When GaNi2Sc3 in P4/mmm is calculated with PBEsol+DMFT, the electronic heat capacity coefficient γ is 10.692 mJ/(mol K²).
We ran PBEsol+DMFT on AuCoRh in P4/nmm and found that its electronic heat capacity coefficient γ is 23.703 mJ/(mol K²).
We ran PBEsol+DMFT on FeB-type manganese monoboride (MnB) in Pnma (+1.5% uniaxial strain along [010]) and found that its electronic heat capacity coefficient γ is 24.62 mJ/(mol K²). As measured, unstrained MnB (Pnma) has a Sommerfeld coefficient of 5.48 mJ/(mol K²).
When CCaRh in P42/mmc is calculated with PBEsol+DMFT, the electronic heat capacity coefficient γ is 4.587 mJ/(mol K²).
We ran PBEsol+DMFT on the (100) surface of Fe3Al2 in Fdd2 (4.3 Å film) (remark: doubtful: the cell's symmetry or starting geometry may have kept it from a lower structure) and found that its electronic heat capacity coefficient γ is 57.10 mJ/(mol K²).
We ran PBEsol+DMFT on Ag2NiSn2 in P-6m2 (on the lattice of NiCu2Sn2) and found that its electronic heat capacity coefficient γ is 3.060 mJ/(mol K²).
When OTi6 in P-31m is calculated with PBEsol+DMFT, the electronic heat capacity coefficient γ is 13.006 mJ/(mol K²).
We ran PBEsol+DMFT on a (001)-oriented AgCoCu surface in C2/m (13.5 Å film) and found that its electronic heat capacity coefficient γ is 51.78 mJ/(mol K²).
When TiAl2Si2 in P-3m1 (on the lattice of ScAl2Si2) is calculated with PBEsol+DMFT, the electronic heat capacity coefficient γ is 6.855 mJ/(mol K²).
When Al2NiSrZn in I4mm is calculated with PBEsol+DMFT, the electronic heat capacity coefficient γ is 7.735 mJ/(mol K²).
We ran PBEsol+DMFT on L12 Co3Ti (-3.6% biaxial strain in the (111) plane) and found that its electronic heat capacity coefficient γ is 22.752 mJ/(mol K²).
We ran PBEsol+DMFT on L10 CoPt in P4/mmm (+1% uniaxial strain along [001]) and found that its electronic heat capacity coefficient γ is 45.90 mJ/(mol K²).
When hexagonal dicobalt germanide (Co2Ge) is calculated with PBEsol+DMFT, the electronic heat capacity coefficient γ is 13.248 mJ/(mol K²).
When SnFe3Ge2 in P6/mmm (-1% uniaxial strain along [11-20]) is calculated with PBEsol+DMFT, the electronic heat capacity coefficient γ is 136.44 mJ/(mol K²).
When Pt3Ti5 in P-4m2 is calculated with PBEsol+DMFT, the electronic heat capacity coefficient γ is 16.400 mJ/(mol K²).
When AsNi2 in Fm-3m is calculated with PBEsol+DMFT, the electronic heat capacity coefficient γ is 7.554 mJ/(mol K²).
When SrCoCuGe2 in I-4m2 is calculated with PBEsol+DMFT, the electronic heat capacity coefficient γ is 17.135 mJ/(mol K²).
When CuGaNb4 in I422 is calculated with PBEsol+DMFT, the electronic heat capacity coefficient γ is 12.648 mJ/(mol K²).
When Y3FeMg5 in P-62m (on the lattice of Y3FeIn5) is calculated with PBEsol+DMFT, the electronic heat capacity coefficient γ is 87.444 mJ/(mol K²).
When VMo2O8 in C2/m (on the lattice of TaMo2O8) is calculated with PBEsol+DMFT, the electronic heat capacity coefficient γ is 58.40 mJ/(mol K²).
We ran PBEsol+DMFT on PdPtSSe3 in C2/m (P-1 order with 46% unlike pairs) and found that its electronic heat capacity coefficient γ is 3.618 mJ/(mol K²).
When Co2Ni3Pt4 in C2/m is calculated with PBEsol+DMFT, the electronic heat capacity coefficient γ is 177.03 mJ/(mol K²).
When PtTa2V in P4/mmm is calculated with PBEsol+DMFT, the electronic heat capacity coefficient γ is 10.112 mJ/(mol K²).
We ran PBEsol+DMFT on LuNiO3 in Pnma (+6.75% shear strain between [010] and [100]) and found that its electronic heat capacity coefficient γ is 13.800 mJ/(mol K²).
When a two-dimensional (2D) nanosheet of HfNb2Se6 in C2/m (1 layer) is calculated with PBEsol+DMFT, the electronic heat capacity coefficient γ is 19.332 mJ/(mol K²).
When Au2Co2CuSb in P-6m2 is calculated with PBEsol+DMFT, the electronic heat capacity coefficient γ is 34.248 mJ/(mol K²).
We ran PBEsol+DMFT on N4VW3 in Amm2 and found that its electronic heat capacity coefficient γ is 11.560 mJ/(mol K²).
When a (11-20)-oriented NbO3Sr surface in R-3c (5.7 Å film) is calculated with PBEsol+DMFT, the electronic heat capacity coefficient γ is 14.205 mJ/(mol K²).
When CoZr2 in I4/mcm is calculated with PBEsol+DMFT, the electronic heat capacity coefficient γ is 9.156 mJ/(mol K²). As measured, it has a Sommerfeld coefficient of 27.99 mJ/(mol K²) (at a low temperature, by calorimetry).
When VGe3S8 in Immm is calculated with PBEsol+DMFT (remark: not the ground state), the electronic heat capacity coefficient γ is 8.62 mJ/(mol K²).
We ran PBEsol+DMFT on NTi3 in P6322 and found that its electronic heat capacity coefficient γ is 4.156 mJ/(mol K²).
When RuNi in R-3m is calculated with PBEsol+DMFT, the electronic heat capacity coefficient γ is 7.338 mJ/(mol K²).